We ran r2SCAN on Al3FeTi3Si2 [P-62m, #189] and found that its magnetic transition temperature from mean-field theory (MFT) is 212 K and its maximum spin-wave velocity is 44 km/s.

We ran r2SCAN on Ir2Al8Si [C2/m] and found that its L* value is 78, its a* is -1, its b* (CIELAB color) is -3 and its C*ab is 3.

We ran r2SCAN on Sn2InS4 [Cmmm, #65] and found that its bare conduction-electron plasma energy Ep is 3.77 eV, its lowest unscreened intraband plasma energy over electric-field directions is 3.60 eV, its energy of the lowest plasmon mode is 1.19 eV, its transparency window width above the plasmon energy is 0.24 eV, its solar absorptance of an opaque sample is 62 % and its visible transmittance T_vis at a film thickness of 10 nm is 42 %.

We ran r2SCAN on AlV6Ta [Amm2, #38] and found that its mass density is 7.51 g/cm³.

When MnNi4Ge3 [Im-3m, #229] is calculated with PBEsol (remark: not the ground state), the minimum optical phonon frequency ω_min at the Γ point (imaginary modes negative) is -60.62 cm-1.

We ran optB86b-vdW on iodine incorporated on the sulfur sublattice (I_{S}) (site 3 of 3) in Sn3TiS7Se [R3m, #160] (1 in 14) (remark: doubtful: it includes the strain energy of another functional's geometry) and found that its ΔE_sub is -0.09 eV.

When Na2In2GeS6 [Cc] is calculated with r2SCAN, the V/N is 25.7 Å3/atom. In experiments on Na2In2GeS6 (Cc), the volume is 25.07 Å³/atom (293 K, diffraction).

When trigonal Ge2Sb2Te5 (0001) with a tetragonal HfO2 (101) overlayer is calculated with r²SCAN+rVV10 with HSE06 band edges, the valence band offset (HfO2 relative to Ge2Sb2Te5) is -3.38 eV and the conduction band offset (HfO2 relative to Ge2Sb2Te5) is 2.59 eV.

We ran r2SCAN on a (100)-oriented Y3Te2 surface [Pnma, #62] and found that its surface energy γ is 0.74 J/m2.

When CuCaSF [P4/nmm, #129] is calculated with r2SCAN, the mh (∥ ab) is 1.0 m₀.

When VCuS3 [Pnma, #62] is calculated with r2SCAN, the single-crystal elastic constant C11 is 73.5 GPa, the single-crystal elastic constant C12 is 38.2 GPa, the single-crystal elastic constant C13 is 33.4 GPa, the single-crystal elastic constant C22 is 137 GPa, the single-crystal elastic constant C23 is 23.1 GPa and the single-crystal elastic constant C33 is 70.4 GPa.

When a boron vacancy (V_{B}) in cristobalite-type BAsO4 is calculated with r²SCAN with HSE06 band edges (remark: further charges may be stable), the ε(+/2+) − Ev is 0.42 eV, the Ec − ε(+/2+) is 6.44 eV, the ε(0/+) − Ev is 2.34 eV, the Ec − ε(0/+) is 4.52 eV, the ε(-/0) − Ev is 3.19 eV and the Ec − ε(-/0) is 3.67 eV.